compound & symmetry & system & theory & result & experiment \\
\hline
Li2AgSn & F-43m & - & DFT-PBEsol & lowest optical phonon at the zone centre (negative if imaginary) 127.4 cm⁻¹; mean linear thermal expansion coefficient at 300 K 21.74 10⁻⁶/K; mean Grüneisen parameter at 300 K 1.587; heat capacity at constant pressure at 300 K 94.56 J/(mol K); entropy at 298.15 K 130.88 J/(mol K) & - \\
AlCu & R-3m & - & DFT-PBEsol & lowest optical phonon at the zone centre (negative if imaginary) 171.7 cm⁻¹; mean linear thermal expansion coefficient at 300 K 17.04 10⁻⁶/K; thermal expansion coefficient across the c axis at 300 K 20.82 10⁻⁶/K; thermal expansion coefficient along the c axis at 300 K 9.475 10⁻⁶/K; mean Grüneisen parameter at 300 K 2.103; heat capacity at constant pressure at 300 K 47.70 J/(mol K) & AlCu (body-centred orthorhombic): linear thermal expansion coefficient 11.9 10⁻⁶/K; AlCu (C2/m): linear thermal expansion coefficient 11.9 10⁻⁶/K, heat capacity 48.2 J/(mol K) (298 K) \\
L12 TiPd$_{3}$ & Pm$\bar{3}$m, No. 221 & - & DFT-PBEsol & lowest optical phonon at the zone centre (negative if imaginary) 143.4 cm⁻¹; mean linear thermal expansion coefficient at 300 K 10.08 10⁻⁶/K; mean Grüneisen parameter at 300 K 2.296; heat capacity at constant pressure at 300 K 97.48 J/(mol K); entropy at 298.15 K 132.32 J/(mol K) & - \\
3R-CaGe$_{2}$ & - & - & DFT-PBEsol & lowest optical phonon at the zone centre (negative if imaginary) 143.1 cm⁻¹; mean linear thermal expansion coefficient at 300 K 12.25 10⁻⁶/K; thermal expansion coefficient across the c axis at 300 K 10.71 10⁻⁶/K; thermal expansion coefficient along the c axis at 300 K 15.33 10⁻⁶/K; mean Grüneisen parameter at 300 K 1.204; heat capacity at constant pressure at 300 K 72.21 J/(mol K) & - \\
Ga$_{2}$PAs & P3m1, No. 156 & - & DFT-PBEsol & lowest optical phonon at the zone centre (negative if imaginary) 63.79 cm⁻¹; mean linear thermal expansion coefficient at 300 K 5.355 10⁻⁶/K; thermal expansion coefficient across the c axis at 300 K 5.246 10⁻⁶/K; thermal expansion coefficient along the c axis at 300 K 5.573 10⁻⁶/K; mean Grüneisen parameter at 300 K 0.696; heat capacity at constant pressure at 300 K 90.64 J/(mol K) & GaP0.5As0.5 (alloy, F-43m): linear thermal expansion coefficient 5.91 10⁻⁶/K (lattice constant measurements) \\
TaIrCu2 & P4/mmm & - & DFT-PBEsol & lowest optical phonon at the zone centre (negative if imaginary) 124.8 cm⁻¹; mean linear thermal expansion coefficient at 300 K 10.60 10⁻⁶/K; mean Grüneisen parameter at 300 K 2.345; heat capacity at constant pressure at 300 K 100.44 J/(mol K); entropy at 298.15 K 149.28 J/(mol K) & - \\
SrZnAsF & P4/nmm, No. 129 & - & PET-OMAD-S (machine-learned potential) & lowest optical phonon at the zone centre (negative if imaginary) 72.66 cm⁻¹; mean linear thermal expansion coefficient at 300 K 20.78 10⁻⁶/K; mean Grüneisen parameter at 300 K 1.645; heat capacity at constant pressure at 300 K 97.12 J/(mol K); entropy at 298.15 K 139.08 J/(mol K) & - \\
KNbS$_{2}$ & P6$_{3}$/mmc, No. 194 & - & DFT-PBEsol & lowest optical phonon at the zone centre (negative if imaginary) 52.88 cm⁻¹; mean linear thermal expansion coefficient at 300 K 10.08 10⁻⁶/K; thermal expansion coefficient across the c axis at 300 K 8.036 10⁻⁶/K; thermal expansion coefficient along the c axis at 300 K 14.18 10⁻⁶/K; mean Grüneisen parameter at 300 K 1.260; heat capacity at constant pressure at 300 K 89.64 J/(mol K) & - \\
AlB2-type ZrB$_{2}$ & - & - & PET-OMAD-S (machine-learned potential) & lowest optical phonon at the zone centre (negative if imaginary) 441.5 cm⁻¹; mean linear thermal expansion coefficient at 300 K 6.035 10⁻⁶/K; thermal expansion coefficient across the c axis at 300 K 4.547 10⁻⁶/K; thermal expansion coefficient along the c axis at 300 K 9.011 10⁻⁶/K; mean Grüneisen parameter at 300 K 1.458; heat capacity at constant pressure at 300 K 50.16 J/(mol K) & linear thermal expansion coefficient 5.9 10⁻⁶/K (300 to 1300 K), linear thermal expansion coefficient 6.66 10⁻⁶/K (in the basal plane, 300 to 1073 K, push-rod dilatometry), linear thermal expansion coefficient 6.93 10⁻⁶/K (along c), heat capacity 12 cal/(mol K) (293 K) \\
half-Heusler MgPdSb & F$\bar{4}$3m, No. 216 & - & PET-OMAD-S (machine-learned potential) & lowest optical phonon at the zone centre (negative if imaginary) 150.6 cm⁻¹; mean linear thermal expansion coefficient at 300 K 13.66 10⁻⁶/K; mean Grüneisen parameter at 300 K 1.791; heat capacity at constant pressure at 300 K 72.78 J/(mol K); entropy at 298.15 K 108.15 J/(mol K) & - \\
AuIn2 & Fm-3m & at 1 GPa & DFT-PBEsol & lowest optical phonon at the zone centre (negative if imaginary) 121.9 cm⁻¹; mean linear thermal expansion coefficient at 300 K 15.51 10⁻⁶/K; mean Grüneisen parameter at 300 K 2.005; heat capacity at constant pressure at 300 K 75.99 J/(mol K); entropy at 298.15 K 137.88 J/(mol K) & - \\
NbSiC$_{2}$ & P$\bar{4}$m2, No. 115 & - & DFT-PBEsol & lowest optical phonon at the zone centre (negative if imaginary) 190.5 cm⁻¹; mean linear thermal expansion coefficient at 300 K 0.419 10⁻⁶/K; mean Grüneisen parameter at 300 K 0.101; heat capacity at constant pressure at 300 K 72.52 J/(mol K); entropy at 298.15 K 72.44 J/(mol K) & - \\
tetragonal ZrH$_{2}$ & - & at 10 GPa & PET-OMAD-S (machine-learned potential) & lowest optical phonon at the zone centre (negative if imaginary) 1141 cm⁻¹; mean linear thermal expansion coefficient at 300 K 4.676 10⁻⁶/K; mean Grüneisen parameter at 300 K 1.237; heat capacity at constant pressure at 300 K 28.326 J/(mol K); entropy at 298.15 K 32.25 J/(mol K) & ZrH2 (I4/mmm) at ambient pressure: linear thermal expansion coefficient 9.3 10⁻⁶/K (polycrystal, 297 to 573 K, X-ray diffraction), heat capacity 31 J/(mol K) (single crystal, 298 K), standard entropy 35 J/(mol K) (single crystal, 298 K) \\
InB$_{2}$N$_{3}$ & P3m1, No. 156 & - & PET-OMAD-S (machine-learned potential) & lowest optical phonon at the zone centre (negative if imaginary) 149.3 cm⁻¹; mean linear thermal expansion coefficient at 300 K 5.799 10⁻⁶/K; thermal expansion coefficient across the c axis at 300 K 8.316 10⁻⁶/K; thermal expansion coefficient along the c axis at 300 K 0.764 10⁻⁶/K; mean Grüneisen parameter at 300 K 1.358; heat capacity at constant pressure at 300 K 87.48 J/(mol K) & - \\
thortveitite-type Y$_{2}$Si$_{2}$O$_{7}$ & - & - & PET-OMAD-S (machine-learned potential) & lowest optical phonon at the zone centre (negative if imaginary) 111.0 cm⁻¹; mean linear thermal expansion coefficient at 300 K 1.452 10⁻⁶/K; mean Grüneisen parameter at 300 K 0.267; heat capacity at constant pressure at 300 K 191.6 J/(mol K); entropy at 298.15 K 188.0 J/(mol K) & linear thermal expansion coefficient 3.88 10⁻⁶/K (β, ceramic, 298 to 1373 K) \\
RhCuAl$_{2}$ & Fm$\bar{3}$m, No. 225 & - & DFT-PBEsol & lowest optical phonon at the zone centre (negative if imaginary) 136.0 cm⁻¹; mean linear thermal expansion coefficient at 300 K 12.80 10⁻⁶/K; mean Grüneisen parameter at 300 K 2.245; heat capacity at constant pressure at 300 K 94.36 J/(mol K); entropy at 298.15 K 120.00 J/(mol K) & - \\